Calculated properties

PBEsol run on Ba2AlNbO6 (Fm-3m), -2.4% uniaxial strain along [111] finished: theoretical smallest valence-to-conduction band gap at the same k-point = 2.974 eV
HSE06 run on Sr6SiGeO2 (Imm2) finished: theoretical smallest valence-to-conduction band gap at the same k-point = 0.612 eV
HISS+SOC run on BaZrV2O8 (P-3m1) finished: theoretical smallest valence-to-conduction band gap at the same k-point = 5.453 eV, Hill shear modulus = 31.39 GPa, VRH Young's modulus = 82.29 GPa, C11 = 140.1 GPa, C12 = 69.35 GPa, C13 = 38.31 GPa
LDA run on Mg₃Nb₂O₈ (C2/m), -4.5% strain along [001], no Poisson relaxation finished: theoretical smallest valence-to-conduction band gap at the same k-point = 4.142 eV
HSE06 run on Mg₂C₃ (C2/m) finished: theoretical smallest valence-to-conduction band gap at the same k-point = 3.131 eV
LDA run on theta-Al₂O₃ finished: theoretical smallest valence-to-conduction band gap at the same k-point = 4.981 eV [experiment: Al2O3 (R-3c): band gap = 9.6 eV (XPS valence edge plus core-level electron energy loss onset)]
PBEsol run on Al2AsBi (C222) finished: theoretical smallest valence-to-conduction band gap at the same k-point = 0.519 eV
r2SCAN run on cubic antiperovskite Ca₃GeO, external pressure of 8 GPa (remark: doubtful: the gap is so narrow that the bands may be crossed or inverted) finished: theoretical smallest valence-to-conduction band gap at the same k-point = 0.075 eV [experiment: Ca3GeO (Imma) at ambient pressure: band gap = 0.8 eV (powder, diffuse reflectance)]